Calculations on tetragonal Fe4MoTi5 (P4/mmm) with r²SCAN yield an energy above hull of 45 meV/atom, a cohesive energy of 4.93 eV/atom, a states at Fermi level of 0.45 per eV per atom, an unenhanced Sommerfeld coefficient of 10.7 mJ/(mol K²) and a density of 6.97 g/cm³.
With r²SCAN, we obtain for monoclinic PtRh2B2 (Cc) an energy above hull of 86 meV/atom, a cohesive energy of 6.10 eV/atom, a states at Fermi level of 0.30 per eV per atom, an unenhanced Sommerfeld coefficient of 3.50 mJ/(mol K²), a density of 12.26 g/cm³ and a formation energy with spin-orbit coupling of -0.301 eV/atom.
Calculations on tetragonal Ga2AgSc5 (I4/mcm) with r²SCAN yield an energy above hull of 39 meV/atom, a cohesive energy of 4.02 eV/atom, a states at Fermi level of 0.90 per eV per atom, an unenhanced Sommerfeld coefficient of 16.96 mJ/(mol K²) and a density of 4.62 g/cm³.
With r²SCAN, we obtain for tetragonal IrRhSrGe2 (I-4m2) an energy above hull of 0.0 meV/atom, a cohesive energy of 5.22 eV/atom, a states at Fermi level of 0.24 per eV per atom, an unenhanced Sommerfeld coefficient of 2.80 mJ/(mol K²), a density of 9.20 g/cm³ and a formation energy with spin-orbit coupling of -0.782 eV/atom.
With r²SCAN, we obtain for beta-CdAu an energy above hull of 5 meV/atom, a cohesive energy of 2.46 eV/atom, a states at Fermi level of 0.24 per eV per atom, an unenhanced Sommerfeld coefficient of 1.14 mJ/(mol K²), a density of 13.64 g/cm³ and a formation energy with spin-orbit coupling of -0.201 eV/atom. Experiment gives it a formation enthalpy of -37.8 kJ/mol. Experiment gives CdAu (trigonal, P31m) a density of 14.02 g/cm³ (298 K, X-ray density, X-ray diffraction).
With r²SCAN, we obtain for rhombohedral Zr4ScS8 (R-3m) an energy above hull of 6 meV/atom, a cohesive energy of 5.79 eV/atom, a states at Fermi level of 0.34 per eV per atom, an unenhanced Sommerfeld coefficient of 10.3 mJ/(mol K²) and a density of 3.99 g/cm³.
With r²SCAN, we obtain for trigonal Al2ZnPd2Mg (P-3m1) an energy above hull of 85 meV/atom, a cohesive energy of 3.69 eV/atom, a states at Fermi level of 0.21 per eV per atom, an unenhanced Sommerfeld coefficient of 3.00 mJ/(mol K²) and a density of 6.64 g/cm³.
Calculations on orthorhombic AlCuNi14 (Amm2) with r²SCAN yield an energy above hull of 44 meV/atom, a cohesive energy of 4.60 eV/atom, a states at Fermi level of 1.06 per eV per atom, an unenhanced Sommerfeld coefficient of 39.8 mJ/(mol K²) and a density of 8.85 g/cm³.
Calculations on Y5In (Amm2) with r²SCAN yield an energy above hull of 94 meV/atom, a cohesive energy of 3.99 eV/atom, a states at Fermi level of 0.71 per eV per atom, an unenhanced Sommerfeld coefficient of 10.08 mJ/(mol K²) and a density of 5.00 g/cm³.
With r²SCAN, we obtain for rhombohedral Mg2B (R3m) an energy above hull of 22 meV/atom, a cohesive energy of 3.27 eV/atom, a states at Fermi level of 0.30 per eV per atom, an unenhanced Sommerfeld coefficient of 2.13 mJ/(mol K²) and a density of 2.08 g/cm³.
With r²SCAN, we obtain for monoclinic Pt2Ni (Pm) an energy above hull of 51 meV/atom, a cohesive energy of 5.41 eV/atom, a states at Fermi level of 0.95 per eV per atom, an unenhanced Sommerfeld coefficient of 6.72 mJ/(mol K²), a density of 17.74 g/cm³ and a formation energy with spin-orbit coupling of -0.065 eV/atom.
With r²SCAN, we obtain for orthorhombic GaNiLa2Si2 (Imm2) an energy above hull of 43 meV/atom, a cohesive energy of 4.91 eV/atom, a states at Fermi level of 0.49 per eV per atom, an unenhanced Sommerfeld coefficient of 6.96 mJ/(mol K²) and a density of 5.94 g/cm³.
Calculations on monoclinic AgCu3 (C2/c) with r²SCAN yield an energy above hull of 101 meV/atom, a cohesive energy of 3.54 eV/atom, a states at Fermi level of 0.28 per eV per atom, an unenhanced Sommerfeld coefficient of 2.68 mJ/(mol K²) and a density of 9.55 g/cm³.
With r²SCAN, we obtain for hexagonal Al3Cu2NiSc3 (P-62m) an energy above hull of 0.0 meV/atom, a cohesive energy of 4.48 eV/atom, a states at Fermi level of 0.52 per eV per atom, an unenhanced Sommerfeld coefficient of 11.16 mJ/(mol K²) and a density of 4.57 g/cm³.
With r²SCAN, we obtain for SrCaInAl (F-43m) an energy above hull of 105 meV/atom, a cohesive energy of 2.81 eV/atom, a states at Fermi level of 0.50 per eV per atom, an unenhanced Sommerfeld coefficient of 4.68 mJ/(mol K²) and a density of 3.79 g/cm³.
Calculations on Sc4Rh2PdIn (R-3m) with r²SCAN yield an energy above hull of 88 meV/atom, a cohesive energy of 5.01 eV/atom, a states at Fermi level of 0.54 per eV per atom, an unenhanced Sommerfeld coefficient of 10.16 mJ/(mol K²) and a density of 6.88 g/cm³.
With r2SCAN+rVV10, we obtain for monoclinic NbZrTe4 (P2/m) an energy above hull of 45 meV/atom, a cohesive energy of 4.55 eV/atom, a states at Fermi level of 0.54 per eV per atom, an unenhanced Sommerfeld coefficient of 7.62 mJ/(mol K²), a density of 6.70 g/cm³ and a formation energy with spin-orbit coupling of -0.753 eV/atom.
With r²SCAN, we obtain for monoclinic Sn2Ca3N2 (P21/m) an energy above hull of 48 meV/atom, a cohesive energy of 3.95 eV/atom, a states at Fermi level of 0.17 per eV per atom, an unenhanced Sommerfeld coefficient of 2.87 mJ/(mol K²), a density of 4.26 g/cm³ and a formation energy with spin-orbit coupling of -0.760 eV/atom.
With r²SCAN, we obtain for Ca4ZnIn2 (R-3m) an energy above hull of 79 meV/atom, a cohesive energy of 2.46 eV/atom, a states at Fermi level of 0.78 per eV per atom, an unenhanced Sommerfeld coefficient of 12.88 mJ/(mol K²) and a density of 3.48 g/cm³.
Calculations on trigonal In2Pd3CoSe6 (P-3m1) with r²SCAN yield an energy above hull of 58 meV/atom, a cohesive energy of 3.52 eV/atom, a states at Fermi level of 0.20 per eV per atom, an unenhanced Sommerfeld coefficient of 5.8 mJ/(mol K²) and a density of 7.30 g/cm³.
Calculations on orthorhombic ZnNiSi (Pnma) with r²SCAN yield an energy above hull of 84 meV/atom, a cohesive energy of 3.86 eV/atom, a states at Fermi level of 0.28 per eV per atom, an unenhanced Sommerfeld coefficient of 1.98 mJ/(mol K²) and a density of 6.71 g/cm³.
With r²SCAN, we obtain for rhombohedral Al2AgLa (R-3m) an energy above hull of 17 meV/atom, a cohesive energy of 3.94 eV/atom, a states at Fermi level of 0.51 per eV per atom, an unenhanced Sommerfeld coefficient of 4.80 mJ/(mol K²) and a density of 5.88 g/cm³.
Calculations on trigonal AuMgP (P3m1) with r²SCAN yield an energy above hull of 86 meV/atom, a cohesive energy of 3.28 eV/atom, a states at Fermi level of 0.18 per eV per atom, an unenhanced Sommerfeld coefficient of 1.29 mJ/(mol K²), a density of 6.94 g/cm³ and a formation energy with spin-orbit coupling of -0.444 eV/atom.
Calculations on monoclinic In3Pd6Mg (P21/m) with r²SCAN yield an energy above hull of 44 meV/atom, a cohesive energy of 3.93 eV/atom, a states at Fermi level of 0.33 per eV per atom, an unenhanced Sommerfeld coefficient of 7.8 mJ/(mol K²) and a density of 10.12 g/cm³.